First-principles data

With WC, we obtain for BiSb in F-43m a theoretical bandgap of 0.0 eV.
With TASK, we obtain for CaLaAlO4 in I4mm a theoretical bandgap of 4.4 eV.
Calculations on GeHf2O8Si in Cmmm with GW (G0W0@PBE) yield a theoretical bandgap of 3.4 eV.
With HSE06, we obtain for cubic cadmium fluoride a theoretical bandgap of 5.3 eV. When it is measured, the band gap is 8.0 eV (approximate value).
With HSE06, we obtain for cadmium sulfite in P21/c a theoretical bandgap of 4.9 eV.
With HSE06, we obtain for AuO3P in Cc a theoretical bandgap of 3.5 eV.
Calculations on AuBr8Ta in P-1 with HSE06 yield a theoretical bandgap of 2.2 eV.
Calculations on InNb6S6Se2 in P-3 with r²SCAN+rVV10 yield a theoretical bandgap of 0.0 eV.
Calculations on AsAuCa in F-43m with HSE06 yield a theoretical bandgap of 0.0 eV.
With r²SCAN+rVV10, we obtain for LiO7Sb3 in Pc a theoretical bandgap of 2.4 eV.
With PBE0, we obtain for silver chromium diselenide in R3m a theoretical bandgap of 1.6 eV. In experiments on it, the band gap is 0.5 eV (ordered layered phase, single crystal, optical conductivity from reflectivity).
Calculations on B2NP in Amm2 (uniaxially strained by -4.5% along [100]) with GFN1-xTB (tight binding) yield a theoretical bandgap of 0.3 eV.
With HSE06, we obtain for Cs3S5ScSi in C2/m a theoretical bandgap of 3.4 eV.
Calculations on Ga2O5Si in P-1 with an optimally tuned hybrid with spin-orbit coupling yield a theoretical bandgap of 6.9 eV.
With TPSS, we obtain for thorium oxysulfide in P4/nmm a theoretical bandgap of 1.1 eV. As measured, it has an optical gap of 2.22 eV (at an unstated temperature, by optical absorption, on a single crystal).
With r²SCAN+rVV10, we obtain for GaS2Y2 in P4/nmm a theoretical bandgap of 0.0 eV.
With HSE06, we obtain for Ge2Sc2Se5 in P-3m1 a theoretical bandgap of 1.2 eV.
With HSE06+D3, we obtain for Tl2Hg3Se3S in Cc a theoretical bandgap of 1.8 eV.
With PBEsol, we obtain for 2H-silicon carbide a theoretical bandgap of 2.1 eV. In experiments on SiC (P63mc), the band gap is 3.3 eV (2H, indirect).
Calculations on zeta-V2O5 in C2/m with HSE06 yield a theoretical bandgap of 2.9 eV. Experimentally, V2O5 (layered bulk V2O5, Pmmn) has an optical gap of 2.35 eV (optical measurement from earlier literature).
With HSE06, we obtain for Li3NbS4 in P-43m a theoretical bandgap of 3.3 eV.
With GW (G0W0@r²SCAN), we obtain for BaLi2S4Si in I-42m a theoretical bandgap of 4.7 eV.
Calculations on rock-salt KBr in Fm-3m with HSE06 yield a theoretical bandgap of 5.7 eV. In the lab, it shows a band gap of 7.5 eV (NaCl structure, approximate value).
With HSE06, we obtain for Ba2MgBiN in P4/mmm a theoretical bandgap of 0.0 eV.